DFT results

1T-platinum ditelluride, at a temperature of 600 K by r2SCAN+rVV10 => v_median of heat carriers along the axis of smallest κ 0.70 km/s, median phonon scattering time for heat-carrying modes in the direction of poorest heat conduction 14 ps
PuRh2Au (space group P4/mmm) by r²SCAN => average volume per atom 17.3 Å^3/atom
parsonsite (Pb2UO2(PO4)2) by r²SCAN => number of electrons in occupied 5f states per U atom 2.6, occupied U 5f band centre relative to the VBM -2.09 eV, number of electrons in occupied 3p states per P atom 1.0, occupied P 3p band centre relative to the VBM -5.10 eV, number of electrons in occupied 2p states per O atom 4.8, occupied O 2p band centre relative to the VBM -2.83 eV
Mn7Ru3 (space group P2_1) by r²SCAN => energy cost of the most favourable interchange of two atoms of different species 0.13 eV
Ta4Ir5 (space group I4/mmm), 193Ir Mössbauer parameters by r²SCAN => site-averaged isomer shift δIS (rel. to Ir metal) 0.68 mm/s
kotoite-type magnesium orthoborate, Li substitutional on Mg, Wyckoff 2a (0, 0, 0), at the chemical potential limit that most favors the defect by r2SCAN with HSE06 band edges (remark: further charges may be stable) => formation energy at the VBM for charge state 0 1.12 eV, formation energy at the VBM for charge state -1 3.12 eV
NASICON-type RbZr2(AsO4)3 by r²SCAN => ν of the strongest IR band 814 cm-1, band strength A of the most intense IR absorption 7194 km/mol, total infrared absorption intensity 18209 km/mol, highest polar LO phonon frequency 1009 cm-1
GaAlSe3 (space group Cmc21) by r2SCAN+rVV10 and r2SCAN => longitudinal piezoelectric e constant maximised over direction 0.25 C/m², absolute value of the hydrostatic piezoelectric charge coefficient 1.1 pC/N, maximum thickness-mode electromechanical coupling coefficient k_t² 0.5 %, highest electromechanical coupling k² in the thickness-shear mode 1.3 %, maximum e31,f 0.26 C/m², largest energy harvesting figure of merit e31,f²/ε 0.63 GPa
ordered RbAl0.5Ga0.5S2 (space group C2) by PBEsol (remark: doubtful: the cell may not be fully relaxed) => orientationally averaged effective hole mass (harmonic average) 2.033 m_0
A15 Ta3Ge by PBEsol => ΔHf -0.19 eV/atom
NaNp2F8 (space group P-1) by r2SCAN+U => average net Bader charge per Na atom 0.92 e, average net Bader charge per Np atom 2.65 e, average net Bader charge per F atom -0.78 e
uklonskovite (NaMg(SO4)F·2H2O) by r²SCAN => average volume per atom 9.6 Å^3/atom [measured: volume = 9.78 Å³/atom (diffraction)]